Formula; Symmetry; Case; Theory; Result; measured
CaPd4AlSn2; R-3m, rhombohedral; -; r2SCAN; "real part of the dielectric function at 633 nm -7.0; optical dielectric constant (imaginary part, 633 nm) 12"; -
ordered Sn0.25Ge0.5Si0.25; I-42d, tetragonal; -; HSE06; "calculated min. direct gap 1.05 eV; calculated band gap including spin-orbit coupling 0.87 eV; calculated SOC-corrected minimum direct gap 0.95 eV"; -
rock-salt tantalum(IV) carbide; -; (001) biaxial strain, ε = -1.6%; rVV10; mean atomic volume 11 Å3/atom; unstrained TaC (Fm-3m): volume 11.04 Å³/atom (diffraction)
K2PbCoCl6; P-1, triclinic; -; r²SCAN+U+rVV10; magnitude of the Co spin magnetic moment with spin-orbit coupling 2.67 μ_B; -